crystal; symmetry; measured; theory; remark; result
CdMn4Se5; Cmcm; -; HSE06; -; theoretical E_g (direct) 2.40 eV
orthorhombic Ba₃Na₄P₄; Immm; -; HSE06; -; "theoretical E_g (direct) 1.05 eV; crystallographic density D_x 3.64 g cm⁻³; signed distance to the hull of all other phases (positive above) 6 meV/atom"
rhombohedral ULa₃Cs₃S₈; R3̄m; -; HSE06; -; theoretical E_g (direct) 2.53 eV
monoclinic Al₂Na₂Se₃S; C2; -; HSE06; -; "theoretical E_g (direct) 3.91 eV; bandgap calculated with spin–orbit coupling (SOC) 3.87 eV"
triclinic Pr₆Si₄S₁₇; P1̄; -; HSE06; 4f levels left out; theoretical E_g (direct) 3.50 eV
tetragonal Fe₂KS₂; I4/mmm; -; HSE06; -; theoretical E_g (direct) 1.51 eV
tetragonal Np₂Ba₃O₇; I4/mmm; -; HSE06; -; theoretical E_g (direct) 3.00 eV
trigonal MnYCsBr₆; P312; -; HSE06; -; theoretical E_g (direct) 4.83 eV
tetragonal Fe₄BaSb₂O₁₂; I4/m; -; HSE06; -; "theoretical E_g (direct) 3.57 eV; bandgap calculated with spin–orbit coupling (SOC) 3.57 eV"
orthorhombic Ba₄AsCl₅; Immm; -; r²SCAN+rVV10; -; theoretical E_g (direct) 1.79 eV
monoclinic Sr₅Ge₂N₆; C2/c; -; HSE06; -; "theoretical E_g (direct) 2.63 eV; bandgap calculated with spin–orbit coupling (SOC) 2.51 eV"
orthorhombic NbAgCs₂Te₄; Fddd; -; HSE06; -; "theoretical E_g (direct) 2.11 eV; bandgap calculated with spin–orbit coupling (SOC) 1.84 eV"
hexagonal Ca₁₀Si₃O₂₄S₃F₂; P6̄; -; HSE06; -; theoretical E_g (direct) 6.36 eV
orthorhombic BiLiS₂; Pnma; -; HSE06; -; theoretical E_g (direct) 2.36 eV
trigonal PuCoPbO₆; P3̄1c; -; HSE06; -; theoretical E_g (direct) 2.31 eV
ZrGeTe4; Cmc21; band gap 0.5 eV (photoresponse onset); HSE06; -; "theoretical E_g (direct) 0.86 eV; bandgap calculated with spin–orbit coupling (SOC) 0.63 eV; theoretical direct gap E_g,dir with spin-orbit coupling included 0.74 eV"